Calculated properties

rhombohedral Sr2PbUS6 [R3, No. 146] | r2SCAN+rVV10 | heat of formation -1.61 eV atom⁻¹
Cu0.25Ag0.75AlS2 [I-42d], random alloy | r2SCAN | heat of formation -0.92 eV atom⁻¹
monoclinic NiZrF7 [P2_1, No. 4] | r2SCAN+U+rVV10 | heat of formation -3.02 eV atom⁻¹
orthorhombic Ti2NbAl5 [Pmmm, No. 47] | r2SCAN | heat of formation -0.45 eV atom⁻¹
MgZn4TeO8 [P43212] | HSE06 | heat of formation -1.60 eV atom⁻¹
triclinic C12H14N2O3 [P-1, No. 2] | r2SCAN+rVV10 | heat of formation -0.14 eV atom⁻¹
tetragonal Ag2CuAsSe4 [I-42m, No. 121] | r2SCAN+rVV10 | heat of formation -0.08 eV atom⁻¹
tetragonal Mg2MnF6 [P4_2/mnm, No. 136] | r2SCAN+U | heat of formation -3.54 eV atom⁻¹
orthorhombic Ag3OF2 [Pnma, No. 62] | r2SCAN | heat of formation -0.78 eV atom⁻¹
orthorhombic Pb2CdSeTe2 [Imm2, No. 44] | vdW-DF2 (remark: doubtful: it includes the strain energy of another functional's geometry) | heat of formation -0.37 eV atom⁻¹
cubic VIrSn [F-43m, No. 216] | r2SCAN | heat of formation -0.40 eV atom⁻¹
Na2CrO4 [I-42m] | r2SCAN | heat of formation -2.01 eV atom⁻¹ [lab value: Na2CrO4 (Cmcm): formation enthalpy -1342 kJ/mol (298 K, Barin's thermochemical tables)]
cubic La3InO6 [Ia-3, No. 206] | r2SCAN | heat of formation -3.15 eV atom⁻¹
BaZrBi2 [R-3m] | r2SCAN+rVV10 | heat of formation -0.79 eV atom⁻¹
hexagonal GdYF6 [P-6, No. 174] | r2SCAN | heat of formation -4.43 eV atom⁻¹
face-centered cubic silver, non-spin-polarized | r2SCAN | heat of formation 0.00 eV atom⁻¹